Simulation summary

r2SCAN meta-GGA gives cubic Na₄Al₃Ge₃O₁₂Cl (#218) a formation energy of -2.42 eV atom⁻¹.
optB86b-vdW gives NdB4 (P4/mbm) a formation energy of -0.60 eV atom⁻¹. As measured, it has a formation enthalpy of -266 kJ/mol (at 298 K).
r2SCAN+rVV10 predicts that monoclinic USb₂O₆ (#12) has a formation energy of -2.29 eV atom⁻¹.
vdW-DF-C09 predicts that tetragonal AuIn₂ (#129) (remark: doubtful: it includes the strain energy of another functional's geometry) has a formation energy of -0.05 eV atom⁻¹. Experimentally, AuIn2 (Fm-3m) has a formation enthalpy of -18 kcal/mol (298.15 K).